When Nb10Si3B3 in Fmm2 is calculated with DFT-r2SCAN, the ρ × λ (worst axis) is 32.1 ×10⁻¹⁶ Ω m².
When LiMn3S4F2 in P-3m1 is calculated with r2SCAN+rVV10, the μ_0M_s is 0.88 T and the Fermi-level spin polarization is 99 %.
We ran r2SCAN+rVV10 on a film of Pd5B2(100) on AlGaN2(010) [wurtzite (10-10)], fit 2 (remark: this method failed a lab check: work of separation) and found that its work of separation (WoS) is 2.38 J m⁻².
When a film of cubic PbTiO3(100) on LiBr(100) is calculated with r2SCAN+rVV10, the work of separation (WoS) is 0.81 J m⁻², the minimum atom–atom distance between film and substrate is 2.19 Å and the interfacial dipole is -1.46 eV.
When Co3Ni4Pd in C2/m is calculated with DFT-r2SCAN, the magnetic moment per atom is 1.12 μ_B/atom.
When Y3AlTe6 in Cmc21 is calculated with DFT-HSE06, the calculated E_gap is 1.69 eV.
We ran r2SCANh on Lu3AuTa12O36 in Pm and found that its magnetic moment per atom is 0.00 μ_B/atom.
We ran r2SCAN+rVV10 on Ba4Te3 in R-3m and found that its shear modulus is 9.4 GPa, its modulus of elasticity is 24.8 GPa, its ν is 0.32, its calculated density is 4.59 g/cc, its bulk modulus of elasticity is 22.9 GPa and its universal elastic anisotropy index is 0.23.
Experiment gives ScF3 (Pm-3m) a formation enthalpy of -396 kcal/mol (298 K). We ran DFT-r2SCAN on ScF3 in P-62c and found that its ΔEf is -4.12 eV per atom.
We ran DFT-r2SCAN on NdNi9In2 in P4/mbm and found that its non-4f contribution to the total magnetic moment is 0.00 μB per formula unit.
We ran r2SCAN with HSE06 band edges on the Li_Ca defect in CaPdP2O7 in Imma (at the allowed chemical potentials that minimize its formation energy) and found that its formation energy with the Fermi level at midgap is 0.09 eV.
We ran r2SCAN+rVV10 on C20H32CdN4O6S2 in P-1 and found that its dNN(N–H) is 1.02 Å, its dNN(H–C) is 1.08 Å, its C–C nearest-neighbor distance is 1.39 Å, its dNN(O–S) is 1.46 Å and its dNN(N–Cd) is 2.32 Å.
When KSrFeAmO6 in F-43m is calculated with r2SCAN+U, the volume per atom is 13.3 Å³ per atom.
We ran vdW-DF-C09 on KAu2P in I-42d (-0.75% equibiaxial strain in (001)) and found that its hole effective mass (harmonic mean over directions) is 0.258 m_e.
We ran r2SCAN+U on ScTiO3 in R-3 and found that its maximum integrated spin magnetization within an atomic sphere is 0.67 μB.
Experiment gives Na2Al2Si3O10·2H2O (Fdd2) a volume of 12.29 Å³/atom (293 K, diffraction). We ran DFT-r2SCAN on natrolite (Na2Al2Si3O10·2H2O) and found that its volume per atom is 12.2 Å³ per atom.